First-principles data

We ran DFT (r2SCAN) on hexagonal Sc$_{4}$SbS$_{3}$ in P6$_{3}$/mmc and found that its interband ε2 (3 eV) is 5.1 and its interband ε2 (5 eV) is 6.1.
When melt-quenched amorphous In$_{0.62}$Zn$_{0.27}$Sn$_{0.11}$O$_{1.42}$ is calculated with DFT (r2SCAN) (remark: a learned potential made the glass), the static dielectric constant is 15.5.
When tetragonal HgCuAgSiS$_{4}$ in I-4 is calculated with hybrid DFT (HSE06), the calculated least direct gap is 1.46 eV.
When hexagonal zirconium(II) oxide is calculated with DFT (r2SCAN), the states at the Fermi level is 0.025 per eV per atom.
We ran DFT (r2SCAN) on orthorhombic niobium boride (Nb$_{4}$B) in Cmcm and found that its energy of formation is -0.3 eV/atom.
We ran r2SCAN+rVV10 on hexagonal BN(0001) on cubic TiC(100) (remark: this method missed its lab check) and found that its static permittivity of the film along the normal is 3.24.
When K3DyF6 in R3m is calculated with hybrid DFT (HSE06) (remark: 4f levels left out), the calculated least direct gap is 5.91 eV and the calculated band gap with spin-orbit coupling is 5.91 eV.
We ran DFT (PBEsol) on Mg5SSeTe3 in R3m (-1.6% uniaxial strain along [0001]) (remark: without LO-TO splitting) and found that its top optical phonon is 368 cm-1.
We ran PET-OMAD-S (machine-learned potential) on KMgTeI in P3m1 and found that its lowest optical phonon at the zone centre (negative if imaginary) is 37.16 cm⁻¹, its mean lattice thermal conductivity at 300 K is 0.866 W/(m K), its lattice thermal conductivity across the c axis at 300 K is 0.953 W/(m K), its lattice thermal conductivity along the c axis at 300 K is 0.693 W/(m K) and its mean lattice thermal conductivity at 300 K with a single isotope of each element is 0.873 W/(m K).
When triclinic CsH$_{2}$ClF$_{8}$ in P-1 is calculated with hybrid DFT (HSE06), the calculated band gap is 4.0 eV.
When $\mathrm{Ge_{Sb}}$ in rhombohedral caesium hexafluoroantimonate in R-3 is calculated with r2SCAN with HSE06 band edges (remark: further charges may be stable), the transition level above valence band (0/-1) is 4.31 eV and the transition level below conduction band (0/-1) is 3.54 eV.
We ran DFT (r2SCAN) on Pb2LaSbO6 in R-3 and found that its energy above hull is 42 meV/atom, its cohesive energy is 4.92 eV/atom, its density is 8.19 g/cm³ and its formation energy with spin-orbit coupling is -1.941 eV/atom.
When the (100) surface of simple cubic Bi in Pm-3m (ending in Bi over Bi) is calculated with r2SCAN+rVV10, the outer atoms move out from slab middle (Bi) is -0.13 Å.
We ran DFT (r2SCAN) on monoclinic GaY$_{4}$AsSe$_{2}$ in P2/m and found that its volume is 25 Å³/atom.
When trigonal TiHfCSe in P-3m1 is calculated with DFT (r2SCAN), the interband ε2 (3 eV) is 8.5 and the interband ε2 (5 eV) is 12.
When $\mathrm{V_{O}}$ in rhombohedral yttrium scandium oxide (Y$_{3}$ScO$_{6}$) in R-3 (site 18f at 0.03 0.21 0.4) is calculated with hybrid DFT (HSE06) (remark: further charges may be stable), the transition level above valence band (-1/-2) is 6.08 eV and the transition level below conduction band (-1/-2) is 0.11 eV.
We ran hybrid DFT (HSE06) on orthorhombic intermetallic CaMgPtSn in Cmc2$_{1}$ and found that its calculated band gap is 0.0 eV.
When tetragonal rubidium thallium bromide (RbTlBr$_{4}$) in I4$_{1}$/a is calculated with r2SCAN+rVV10, the shear modulus is 5 GPa and the Young's modulus is 12 GPa.
When trigonal intermetallic Fe$_{3}$Co$_{2}$Rh in P-3m1 is calculated with r2SCAN+rVV10, the largest atomic moment is 3.20 μB, the magnetisation is 2.26 T, the size of the spin polarisation at Fermi level is 46 % and the lead of parallel spins over the best other order is 157 meV per magnetic atom.
When triclinic HfZrO$_{4}$(001) [baddeleyite (001)] on orthorhombic Sr$_{2}$Sn(100) is calculated with r2SCAN+rVV10, the work of separation is 1.03 J/m², the shortest distance across is 2.38 Å and the interface dipole is 1.30 eV.
We ran MS-PBEl on monoclinic intermetallic ScCr$_{5}$ in C2/m and found that its density of states within about 0.4 eV of the Fermi level is 0.929 states/eV per atom.
We ran DFT (r2SCAN) on rhombohedral intermetallic CsPd$_{2}$Hg in R-3m and found that its field gradient Vzz (Cs) is -12.1 ×10²¹ V/m², its field gradient's asymmetry (Cs) is 0.00, its quadrupole coupling size (Cs) is 1.00 MHz, its highest NQR line (Cs) is 0.215 MHz and its field gradient's asymmetry (Pd) is 0.00.
When Li on Sr's site in SrCaNF in R3m is calculated with r2SCAN with HSE06 band edges (remark: further charges may be stable), the transition level above valence band (0/-1) is 0.79 eV and the transition level below conduction band (0/-1) is 2.06 eV.
We ran HSEsol on a (11-20)-oriented surface of hexagonal zinc molybdenum nitride (ZnMoN$_{2}$) in P6$_{3}$mc (7.2 Å film) (remark: doubtful: it includes the strain energy of another functional's geometry) and found that its surface energy is 2.9 J/m2.
When $\mathrm{Ti_{In}}$ (site 1 of 4) in triclinic Ga$_{2}$In$_{4}$PAs$_{5}$ in P1 (1 in 12) is calculated with DFT (r2SCAN), the calculated widest gap near the Fermi level is 0.391 eV and the calculated gap between filled and empty levels is 0.097 eV.
We ran r2SCAN+rVV10 on Tl2ReTcS4 in P1 and found that its density is 7.47 g/cm³, its energy above competing phases is 13 meV/atom and its cohesive energy is 4.55 eV/atom.
In the lab, WCoBa2O6 (Fm-3m) shows a band gap of 2.46 eV (powder, diffuse reflectance). When cubic WCoBa2O6 in Fm-3m is calculated with hybrid DFT (HSE06), the calculated band gap is 0.0 eV.
We ran r2SCAN with spin–orbit coupling on rhombohedral calcium cobalt silicide (CaCoSi$_{2}$) in R-3m and found that its orbital moments (spins along c, Co) is 0.015 μB.
When orthorhombic intermetallic LaPtZn$_{3}$ in Cmcm is calculated with DFT (r2SCAN), the interband ε2 (0.5 eV) is 80, the interband ε2 (0.75 eV) is 83, the interband ε2 (1 eV) is 55, the interband ε2 (1.25 eV) is 33, the interband ε2 (1.5 eV) is 22 and the interband ε2 (2 eV) is 18.
We ran HSE06 with spin–orbit coupling on holes in BaAl2O4 in Ama2 and found that its highest power factor over relaxation time (600 K) is 21 ×10¹⁰ W/(m K² s) and its highest power factor over relaxation time (900 K) is 27 ×10¹⁰ W/(m K² s).
We ran DFT (r2SCAN) on the 4H-SiC(0001)–V$_{2}$AlC interface and found that its interface energy is 0.42 J/m².
When tetragonal intermetallic LaAu$_{5}$Zn in I-4m2 is calculated with DFT (r2SCAN), the field gradient Vzz (La) is -2.63 ×10²¹ V/m², the field gradient's asymmetry (La) is 0.00, the quadrupole coupling size (La) is 13.1 MHz, the highest NQR line (La) is 2.81 MHz, the field gradient Vzz (Zn) is -3.21 ×10²¹ V/m² and the field gradient's asymmetry (Zn) is 0.00.